Calculated properties

WMoSe₃S (P3m1) by r2SCAN+rVV10 -> modulus of rigidity (G) 38.0 GPa, elastic modulus 92.0 GPa, Poisson's ratio ν 0.21, crystal density 7.60 g cm⁻³, bulk modulus 39.6 GPa, universal elastic anisotropy index 4.6
Mo₃SnS₇Te (P3m1) by r2SCAN+rVV10 -> length of lattice vector a 3.321 Å, lattice constant c 25.11 Å
V₃Mn₂Ru (P4/mmm), (103) surface plane, V₃Mn₂Ru-terminated, with V₃Mn₂Ru beneath by r2SCAN meta-GGA -> sphere-integrated magnetic moment of the topmost manganese atoms 3.42 Bohr magnetons, sphere-integrated magnetic moment of the topmost ruthenium atoms 0.75 Bohr magnetons
Sr₃MoO₆ (P2₁/c) by HSE06 hybrid DFT -> computed band gap 3.70 eV
MgGe2O5 (Cmcm) by DFT (PBEsol) -> formation energy per atom -1.97 eV/atom
Ag2Cr3TaS8 (R-3m) by r2SCAN meta-GGA (remark: has imaginary modes; without LO-TO splitting) -> highest Γ-point phonon frequency 401 1/cm
SrSiN2 (Pna21) by r2SCAN meta-GGA -> E_above_hull 68 meV per atom, atomisation energy per atom 5.33 eV/atom, crystal density 4.40 g cm⁻³
MnPd₁₄Au (P4/mmm) by r2SCAN meta-GGA -> Fermi-level density of states g(E_F) in the presence of SOC 1.20 per eV per atom
potassium fluoroselenite (KSeO₂F) (P2₁/m), conduction-band electrons by HSE06 + spin-orbit coupling -> 300 K Seebeck coefficient when doped to 1e+18 carriers per cubic centimeter -647 μV K⁻¹, 300 K Seebeck coefficient when doped to 1e+19 carriers per cubic centimeter -448 μV K⁻¹, 300 K Seebeck coefficient when doped to 1e+20 carriers per cubic centimeter -253 μV K⁻¹, 300 K Seebeck coefficient when doped to 1e+21 carriers per cubic centimeter -93 μV K⁻¹
MnGe (P63/mmc) by r2SCAN meta-GGA -> modulus of rigidity (G) 42.1 GPa, elastic modulus 110 GPa, Poisson's ratio ν 0.30, crystal density 6.50 g cm⁻³, bulk modulus 92.6 GPa, universal elastic anisotropy index 3.5; vs experiment: MnGe (cubic B20, P213): bulk modulus = 106 GPa (powder, neutron diffraction under pressure)
calcium tetraborate (CaB₄O₇) (Cmcm), +3.6% biaxial strain in the (001) plane, other dimensions held by r2SCAN meta-GGA (remark: doubtful) -> m_h* (harmonic average over directions) 2.787 mₑ
Hf₃GaSi₂ (Cmcm), (113) surface plane by r2SCAN meta-GGA -> vacuum work function 4.34 eV
Mg4Se3S (Pm-3m) by r2SCAN meta-GGA -> per-axis rms displacement of Mg atoms from equilibrium at 0 K 0.063 Å, per-axis rms displacement of Se atoms from equilibrium at 0 K 0.042 Å, per-axis rms displacement of S atoms from equilibrium at 0 K 0.054 Å
La6Zn5In (Cmmm) by r2SCAN meta-GGA -> plasma frequency ω_p 3.26 eV, rms Fermi velocity ⟨v_F²⟩^(1/2) 3.19 ×10⁵ m/s, ρ_0λ product 17.2 ×10⁻¹⁶ Ω m², min. plasma freq. 3.17 eV, ω_p,max 3.41 eV, resistivity–mean free path product along the best axis 15.0 ×10⁻¹⁶ Ω m²
Sr₂MgPt₄Al₃ (P4̄m2) by r2SCAN meta-GGA -> optical dielectric constant (real part, 633 nm) -10, imaginary part of the dielectric constant at a wavelength of 633 nm 15
Sn₂MnO₄ (P4₂/mbc) by HSE06 hybrid DFT (remark: not the ground state) -> net spin moment 0.43 μB per atom